Computed values

With r²SCAN + spin-orbit coupling, we obtain for p-type carriers in orthorhombic KTaB<sub>2</sub>O<sub>6</sub> (Pmn2<sub>1</sub>, orthorhombic) a maximum power factor divided by relaxation time at 300 K of 18 ×10¹⁰ W/(m K² s), a maximum power factor divided by relaxation time at 600 K of 28 ×10¹⁰ W/(m K² s) and a maximum power factor divided by relaxation time at 900 K of 32 ×10¹⁰ W/(m K² s).
With r2SCAN, we obtain for rhombohedral thallium uranium oxide (Tl<sub>6</sub>UO<sub>6</sub>) (R-3, rhombohedral) a m<sub>h</sub> (∥ ab) of 1.6 m_0 and a c-axis hole effective mass of 4.0 m_0.
With B3LYP, we obtain for monoclinic Ag<sub>2</sub>MoI<sub>4</sub>O<sub>14</sub> (C2/c, monoclinic) a theoretical direct band gap of 3.83 eV.
With r²SCAN+U, we obtain for triclinic BaFe<sub>2</sub>(PO<sub>4</sub>)<sub>2</sub> (P1, triclinic) (at 600 K) a phonon thermal conductivity (κ<sub>ph</sub>) of 1.8 W/m-K, an isotopically pure κ<sub>ph</sub> of 1.8 W/m-K, a polycrystalline lattice thermal conductivity (100 nm grain size) of 1.6 W/m-K, a lattice thermal diffusivity of 0.60 mm²/s, a constant-volume heat capacity of 2.94 MJ/(m³ K) and a mode-heat-capacity-weighted average anharmonic linewidth as a percentage of frequency of 5.0.
Calculations on KLiBaF4 (Cmcm) with r2SCAN yield a NN Li–F separation of 1.95 Å, a NN Ba–F separation of 2.64 Å and a NN K–F separation of 2.73 Å.
With r2SCAN, we obtain for RhCu3Al6 (P3m1) a bare intraband plasma frequency ħω_p of 5.18 eV, a minimum principal-axis bare plasma energy ħω_p,min of 3.14 eV, an energy of the lowest plasmon mode of 16.81 eV, a solar absorptance α<sub>s</sub> (opaque) of 43 %, a visible light transmittance of a 10 nm film of 20 % and a spectral width of the hyperbolic regime of 0.08 eV.
Calculations on rhombohedral Ca-Ni-Cu-Al compound CaNiCuAl (R3m, rhombohedral) with r2SCAN yield a small-sphere absorption in water over the 400–700 nm range of 28 μm²/μm³ and a small-sphere absorption in water over the 700–1350 nm range of 5.7 μm²/μm³.
Calculations on monoclinic TlNi(SO<sub>4</sub>)<sub>2</sub> (C2/m, monoclinic) with r2SCAN yield a molecular-field ordering temperature of 101 K, a paramagnetic Curie temperature θ<sub>p</sub> of 101 K and a magnon band width of 79 meV.
With PBEsol+DMFT at 600 K with a fixed double counting, paramagnetic, we obtain for Zr2VCrAs2 (Pmc2_1) (double counting: fixed, bands: pbesol, kelvin: 600) a band gap of the paramagnetic state from DMFT of 0.0 eV, a correlation-induced mass enhancement calculated with DMFT of 2.34, a Sommerfeld parameter γ per f.u. in dynamical mean-field theory (DMFT) of 41.7 mJ/(mol K²), a DMFT persistent local moment of 1.55 μB and an instantaneous local moment from dynamical mean-field theory of 2.55 μB.
Calculations on CB electrons in Suzuki-type Li<sub>6</sub>MgBr<sub>8</sub> with r²SCAN + spin-orbit coupling yield a thermopower S with 1e+18 carriers/cm³ at 900 K of -502 μV/K, a thermopower S with 1e+19 carriers/cm³ at 900 K of -307 μV/K and a thermopower S with 1e+20 carriers/cm³ at 900 K of -132 μV/K.
With r2SCAN, we obtain for tetragonal neodymium platinum boride (NdPt<sub>3</sub>B) (P4mm, tetragonal) a 300 K resistivity of 8-nm-wide square nanowires calculated with the r²SCAN functional of 37.7 micro-ohm cm.
With r2SCAN, we obtain for monoclinic strontium gold germanide (Sr<sub>2</sub>AuGe<sub>2</sub>) (C2/m, monoclinic) a theoretical fundamental gap including spin–orbit effects of 0.00 eV.
Calculations on the (130) surface plane of orthorhombic barium antimonide (Ba<sub>3</sub>Sb<sub>4</sub>) (Fdd2, orthorhombic) (half a plane of Sb termination above half a plane of Sb, 2.5 Ba (out of 3 Ba) and Sb, from the bulk band edges) with r²SCAN+rVV10 yield an E<sub>vac</sub> − E<sub>VBM</sub> of 3.43 eV.
Calculations on Co3Sb4O6F6 (R3) with r²SCAN+U yield a cobalt electric field gradient (V<sub>zz</sub>) of 10.0 ×10²¹ V/m², a η<sub>Q</sub>(Co) of 0.66, a Co quadrupolar coupling constant C<sub>Q</sub> (absolute value) of 102 MHz and a position of the highest-frequency peak in the cobalt NQR spectrum of 20.9 MHz.
Calculations on PbSe (100) [Fm-3m] covered by BiSe<sub>2</sub> (10-1) [C2/m] with r²SCAN+rVV10 with HSE06 band edges yield a VBO (film − the substrate) of -0.740 eV and a CBO (film − the substrate) of -0.107 eV.
With r²SCAN + spin-orbit coupling, we obtain for p-type carriers in tetragonal HoBi<sub>2</sub>O<sub>4</sub>Cl (P4/mmm, tetragonal) a thermopower S with 1e+18 carriers/cm³ at 900 K of 763 μV/K, a thermopower S with 1e+19 carriers/cm³ at 900 K of 565 μV/K, a thermopower S with 1e+20 carriers/cm³ at 900 K of 369 μV/K and a thermopower S with 1e+21 carriers/cm³ at 900 K of 188 μV/K.
With r2SCAN, we obtain for tetragonal BaAg<sub>2</sub>SiTe<sub>4</sub> (I-42m, tetragonal) a bulk modulus K of 35 GPa.
With r2SCAN, we obtain for SrPdIn (Pbcm) an ε<sub>2</sub>^inter(0.5 eV) of 68, an ε<sub>2</sub>^inter(0.75 eV) of 49, an ε<sub>2</sub>^inter(1 eV) of 35, an ε<sub>2</sub>^inter(1.25 eV) of 25, an ε<sub>2</sub>^inter(1.5 eV) of 20 and an ε<sub>2</sub>^inter(2 eV) of 15.
With r²SCAN shifted to the HSE06 gap, we obtain for orthorhombic potassium uranium tungsten oxide (K<sub>2</sub>UW<sub>2</sub>O<sub>10</sub>) (Pnma, orthorhombic) a refractive index n<sub>a</sub> at 589 nm of 1.97, an index of refraction for b-polarized light (589 nm) of 2.00 and an index of refraction along c at a wavelength of 589 nm of 2.01.
With r2SCAN, we obtain for monoclinic americium tantalum oxide (AmTa<sub>3</sub>O<sub>9</sub>) (P2<sub>1</sub>/m, monoclinic) a magnetization M of 0.00 μB per atom.
With r2SCAN, we obtain for YHf2N3 (P-3m1) a rigidity modulus of 170 GPa and an elastic modulus (E) of 412 GPa.
With r2SCAN, we obtain for tetragonal Zr-Pd-In compound Zr<sub>3</sub>Pd<sub>12</sub>In (P4/mmm, tetragonal) a Zr 4d projected DOS at the Fermi level (states/eV per Zr atom) of 0.22, a Pd 4d projected DOS at the Fermi level (states/eV per Pd atom) of 0.042, an In 5s projected DOS at the Fermi level (states/eV per In atom) of 0.040 and an In 5p projected DOS at the Fermi level (states/eV per In atom) of 0.26.
With r2SCAN, we obtain for triclinic barium phosphide (BaP<sub>8</sub>) (P-1, triclinic) (at 300 K) a phonon thermal conductivity (κ<sub>ph</sub>) of 3.4 W/m-K, an isotopically pure κ<sub>ph</sub> of 3.4 W/m-K, a polycrystalline lattice thermal conductivity (100 nm grain size) of 2.0 W/m-K, a lattice thermal diffusivity of 2.2 mm²/s, a constant-volume heat capacity of 1.57 MJ/(m³ K) and a mode-heat-capacity-weighted average anharmonic linewidth as a percentage of frequency of 0.93.
Calculations on Pbca HfO2(001) on Fm-3m Tl2PtCl6(100) with r²SCAN+rVV10 with HSE06 band edges yield a VBO (film − the substrate) of -1.55 eV and a CBO (film − the substrate) of 1.90 eV.
Calculations on orthorhombic Ti-Zn-Bi compound Ti<sub>4</sub>ZnBi (Cmmm, orthorhombic) with r2SCAN yield a L* (CIELAB colour) of 76, a CIE 1976 a* coordinate of 2, a CIELAB b* (+ yellow, − blue) of 0.00 and a C* value in CIELAB color space of 2.
With r2SCAN, we obtain for tetragonal La-Au-Zn-In compound La<sub>2</sub>Au<sub>3</sub>ZnIn<sub>4</sub> (P-4m2, tetragonal) an ε<sub>2</sub>^inter(0.5 eV) of 44, an ε<sub>2</sub>^inter(0.75 eV) of 33, an ε<sub>2</sub>^inter(1 eV) of 23, an ε<sub>2</sub>^inter(1.25 eV) of 18, an ε<sub>2</sub>^inter(1.5 eV) of 20 and an ε<sub>2</sub>^inter(2 eV) of 15.
With r2SCAN, we obtain for tetragonal V-Co-Ga compound VCo<sub>5</sub>Ga<sub>2</sub> (I4/mmm, tetragonal) an elastic stiffness constant C<sub>11</sub> of 321 GPa, an elastic stiffness constant C<sub>12</sub> of 60.1 GPa, an elastic stiffness constant C<sub>13</sub> of 137 GPa, an elastic stiffness constant C<sub>33</sub> of 263 GPa, an elastic stiffness constant C<sub>44</sub> of 128 GPa and an elastic stiffness constant C<sub>66</sub> of 52.5 GPa.
Calculations on tetragonal cesium copper gold carbide (Cs<sub>2</sub>CuAuC<sub>4</sub>) (P4/mmm, tetragonal) with r2SCAN yield a crystal density of 4.108 g/cm3, a mean nearest-neighbour (NN) spacing of 1.955 Å, a lattice constant a of 4.793 Å, a unit-cell edge length c of 10.11 Å and an average distance from the Cs site to its 8 nearest neighbors of 3.447 Å.
With r2SCAN, we obtain for Na2P3 (Fmmm) an n-type DOS effective mass of 1.2 m_0, an effective density of states in the conduction band at 300 K of 3.3e+19 per cm³, an energy offset of the second conduction band from the first of 0.03 eV, a hole mass of 0.63 m_0, a hole density-of-states effective mass of 0.82 m_0 and a valence-band effective DOS at 300 K of 1.9e+19 per cm³.
With rSCAN, we obtain for AlN (R3m) (+0.8% uniaxial strain along [0001]) a cell volume per atom of 10.4 Å³/atom. As measured, unstrained AlN (P63mc) has a volume of 10.43 Å³/atom (diffraction).
Calculations on orthorhombic calcium copper plutonium sulfide (CaCuPuS<sub>3</sub>) (Cmcm, orthorhombic) with r2SCAN yield a valence-band effective DOS at 300 K of 5e+19 per cm³, a separation of the two highest valence bands in the VBM spin channel of 0.11 eV and an energy separation between the spin-up and spin-down valence-band maxima of 1.03 eV.
Calculations on CB electrons in cubic strontium magnesium nickel hydride (SrMgNiH<sub>4</sub>) (P2<sub>1</sub>3, cubic) with HSE06 + spin-orbit coupling yield a maximum power factor divided by relaxation time at 300 K of 35 ×10¹⁰ W/(m K² s), a maximum power factor divided by relaxation time at 600 K of 57 ×10¹⁰ W/(m K² s) and a maximum power factor divided by relaxation time at 900 K of 64 ×10¹⁰ W/(m K² s).